{"compound": "La₆AsP₃Se₂", "space_group": "C2, #5", "system": "+2.4% biaxial strain in the (100) plane", "method": "DFT-LDA", "mean atomic volume [Å^3/atom]": 27.5}
{"compound": "Na2FeO4", "space_group": "Cmcm", "method": "HSE06 hybrid DFT", "calculated Eg^dir [eV]": 3.35}
{"compound": "Pb₅TiO₈", "space_group": "Cccm, #66", "method": "r2SCAN+rVV10", "mean atomic volume [Å^3/atom]": 17.1}
{"compound": "Ba₂NiPoO₆", "space_group": "C2/m, #12", "method": "r2SCAN+U", "enthalpy of formation [eV atom⁻¹]": -1.97}
{"compound": "PdIn₆Ge₂", "space_group": "P6̄2m, #189", "method": "r2SCAN meta-GGA", "σ_abs/V for a small spherical nanoparticle in water at λ = 400–700 nm [μm²/μm³]": 7.8, "σ_abs/V for a small spherical nanoparticle in water at λ = 700–1350 nm [μm²/μm³]": 1.9}
{"compound": "LaWN3", "space_group": "Pm", "method": "HSE06 hybrid DFT", "remark": "doubtful", "calculated VBM–CBM gap [eV]": 0.59, "experiment": "LaWN3 (R3c): band gap 1.2 eV (powder)"}
{"compound": "Hf₂MoAl", "space_group": "P4/mmm, #123", "method": "r2SCAN meta-GGA", "NN Hf–Al separation [Å]": 2.89, "NN Hf–Mo separation [Å]": 2.89}
{"compound": "DyFeB₄", "space_group": "Pbam, #55", "method": "r2SCAN meta-GGA", "plasma frequency [eV]": 2.13, "r.m.s. Fermi speed [×10⁵ m/s]": 2.85, "interconnect figure of merit ρλ [×10⁻¹⁶ Ω m²]": 33.5, "smallest intraband plasma frequency [eV]": 1.75, "highest plasma frequency ωp in any direction [eV]": 2.44, "resistivity × MFP along the best axis [×10⁻¹⁶ Ω m²]": 27.7}
{"compound": "Ca2Cu2Si", "space_group": "C2/c", "method": "r2SCAN meta-GGA", "volumetric mass density [g cm⁻³]": 4.02, "decomposition energy ΔEd (compound minus competing phases) [meV per atom]": 26, "cohesive energy [eV atom⁻¹]": 3.65, "N(EF) [per eV per atom]": 0.24}
{"compound": "spinel ZnCr₂S₄", "method": "r2SCAN meta-GGA", "conduction-band density-of-states effective mass [m₀]": 0.21, "effective conduction band density of states (300 K) [cm^-3]": 2.4e+18, "splitting between the lowest CB and the next like-spin CB [eV]": 0.63, "E_CBM(opposite spin) − E_CBM [eV]": 0.61, "effective mass of a hole (m*h) [m₀]": 3.0, "density-of-states mass md* for holes [m₀]": 9.7}
{"compound": "rutile SnO₂", "space_group": "P4₂/mnm, #136", "system": "Pd-for-Sn substitution (PdSn)", "method": "HSE06 hybrid DFT", "remark": "further charges may be stable", "no-phonon line energy for electron trapping by the defect in charge state +1 [eV]": 2.65, "E_rel (e⁻ capture at q = +1) [eV]": 0.79, "average phonon energy ⟨ħω⟩ for electron trapping at a defect of charge +1 [meV]": 77, "lower bound on the electron–phonon coupling strength (Huang–Rhys S) for electron capture at defect charge +1": 10.3, "classical electron capture barrier for charge state +1 [eV]": 1.11, "photoluminescence peak energy for radiative recombination of a conduction-band electron with the defect in charge state +1 [eV]": 1.87}
{"compound": "dolomite-type BaTi(BO₃)₂", "method": "r2SCAN meta-GGA", "bulk modulus B [GPa]": 106}